{"compound": "amorphous In73Zn21Sn6 oxide", "method": "r2SCAN", "remark": "a learned potential made the glass", "static dielectric constant ε_0": 15.3}
{"compound": "zinc chromate (ZnCrO₄)", "space_group": "Cmcm", "system": "p-type carriers", "method": "r²SCAN + spin-orbit coupling", "thermoelectric power at 900 K and a carrier density of 1e+18 cm⁻³ [μV/K]": 768, "thermoelectric power at 900 K and a carrier density of 1e+19 cm⁻³ [μV/K]": 570, "thermoelectric power at 900 K and a carrier density of 1e+20 cm⁻³ [μV/K]": 376, "thermoelectric power at 900 K and a carrier density of 1e+21 cm⁻³ [μV/K]": 204}
{"compound": "ordered Mg₀.₇₅Zn₀.₂₅O", "space_group": "C2/m", "system": "biaxial ε_∥ = +0.75%, (100) plane", "method": "r2SCAN", "directionally averaged lattice thermal conductivity κ_L at 300 K [W/m-K]": 14.09, "lattice thermal conductivity (κ_xx + κ_yy + κ_zz)/3 at 300 K with one isotope per element [W/m-K]": 14.60}
{"compound": "AgMg(SO₄)₂", "space_group": "P-1", "method": "r2SCAN", "mean Ag Bader volume [Å3]": 18.3, "mean Mg Bader volume [Å3]": 4.9, "mean S Bader volume [Å3]": 3.4, "mean O Bader volume [Å3]": 14.5}
{"compound": "beryllium (Be)", "space_group": "P6₃/mmc", "method": "BEEF-vdW", "volume [A^3/atom]": 7.9, "experiment": "volume = 8.11 Å³/atom (diffraction)"}
{"compound": "YIr₂Si₂", "space_group": "I4/mmm", "method": "r2SCAN", "optical reflectivity R at 450 nm [%]": 44, "optical reflectivity R at 550 nm [%]": 45, "optical reflectivity R at 633 nm [%]": 51, "optical reflectivity R at 650 nm [%]": 52}
{"compound": "Y2PtAl", "space_group": "P21/m", "method": "r2SCAN", "CIELAB lightness L*": 79, "color coordinate a*": -3, "b* value": 16, "C* (CIELAB color)": 16}
{"compound": "C13H14BrCuN3O6", "space_group": "P-1", "method": "r²SCAN+rVV10", "mean N Bader volume [Å3]": 10.3, "mean H Bader volume [Å3]": 4.8, "mean Cu Bader volume [Å3]": 11.1, "mean C Bader volume [Å3]": 9.7, "mean O Bader volume [Å3]": 16.1, "mean Br Bader volume [Å3]": 35.1}
{"compound": "BaSc₂Sb₂", "space_group": "I4/mmm", "method": "r²SCAN+rVV10", "net magnetic moment μ [Bohr magnetons per atom]": 0.36}
{"compound": "KScW2O8", "space_group": "P-3m1", "method": "AMSET (on r²SCAN's bands)", "electron mobility in the photodiode [cm2/V·s]": 10.5, "μ_h (photodiode) [cm2/V·s]": 1.8}
{"compound": "KOsOCl₄", "space_group": "C2/m", "system": "two-dimensional crystal, number of layers: 2", "method": "rVV10", "cleavage energy [J/m²]": 0.30}
{"compound": "Hf₆MoFe₅", "space_group": "Cmmm", "method": "r²SCAN + spin-orbit coupling", "magnetization due to electron spin [T]": 0.12}
{"compound": "In2SeS2", "space_group": "I41md", "method": "GW (G0W0 from r²SCAN)", "calculated E_g [eV]": 3.21}
{"compound": "PbHgZn₂S₄", "space_group": "R3m", "method": "MACE-MPA-0 (machine-learned potential)", "volume [A^3/atom]": 25.1}
{"compound": "alpha-silicon nitride", "space_group": "P31c", "method": "GAM", "remark": "doubtful: it includes the strain energy of another functional's geometry", "ΔE_f [eV/atom]": -0.86, "experiment": "formation enthalpy = -828.7 kJ/mol (powder, 298.15 K, fluorine combustion calorimetry)"}
{"compound": "Ba₂UPuS₆", "space_group": "P2₁/c", "method": "r²SCAN+rVV10 shifted to the HSE06 gap", "static refractive index n(0)": 2.51, "electronic contribution to the dielectric constant": 6.31, "refractive index at 589 nm": 2.92, "birefringence Δn at long wavelengths": 0.074, "optical anisotropy Δn (589 nm)": 0.281, "direct absorption onset at α = 1 μm⁻¹ [eV]": 1.82}
{"compound": "thallium hexachloroplatinate (Tl₂PtCl₆)", "space_group": "Fm-3m", "method": "r²SCAN+rVV10", "bulk-to-shear modulus ratio": 2.07, "longitudinal sound velocity [km/s]": 2.62, "speed of sound (transverse waves) [km/s]": 1.42, "mean sound velocity v_m [km/s]": 1.58, "characteristic Debye temperature Θ [K]": 161, "minimum lattice contribution to the thermal conductivity [W/m-K]": 0.35}
{"compound": "hexagonal diamond Si", "space_group": "P63/mmc", "system": "+2% biaxial strain in the (11-20) plane", "method": "SCC-DFTB (tight binding)", "lowest ω_opt(Γ) (< 0 if imaginary) [cm^-1]": 128.6}
{"compound": "KBr₂", "space_group": "C2/m", "system": "(010) surface plane, 7.4 Å thick", "method": "vdW-DF-cx", "surface EA [eV]": 3.62}
{"compound": "ReGaSi", "space_group": "P4/nmm", "system": "holes", "method": "HSE06 + spin-orbit coupling", "thermoelectric power at 600 K and a carrier density of 1e+18 cm⁻³ [μV/K]": 500, "thermoelectric power at 600 K and a carrier density of 1e+19 cm⁻³ [μV/K]": 329, "thermoelectric power at 600 K and a carrier density of 1e+20 cm⁻³ [μV/K]": 151, "thermoelectric power at 600 K and a carrier density of 1e+21 cm⁻³ [μV/K]": 39}
{"compound": "Tl₂HgPuCl₆", "space_group": "R3", "method": "r²SCAN+rVV10 shifted to the HSE06 gap", "RI at 589 nm (polarization ⊥ c)": 2.00, "index of refraction for c-polarized light (589 nm)": 2.17}
{"compound": "Hf2N2Se", "space_group": "P63/mmc", "system": "on the lattice of Hf2N2S", "method": "PBEsol", "calculated minimum direct band gap [eV]": 1.679}
{"compound": "BaSbO₂Cl", "space_group": "Cmcm", "method": "HSE06", "calculated lowest direct bandgap [eV]": 4.04}
{"compound": "TmRh3B", "space_group": "Pm-3m", "method": "r2SCAN", "remark": "metallic, and in good metals electrons carry most of the heat", "bulk-to-shear modulus ratio": 2.06, "longitudinal sound velocity [km/s]": 5.40, "speed of sound (transverse waves) [km/s]": 2.93, "mean sound velocity v_m [km/s]": 3.27, "characteristic Debye temperature Θ [K]": 402, "minimum lattice contribution to the thermal conductivity [W/m-K]": 1.1}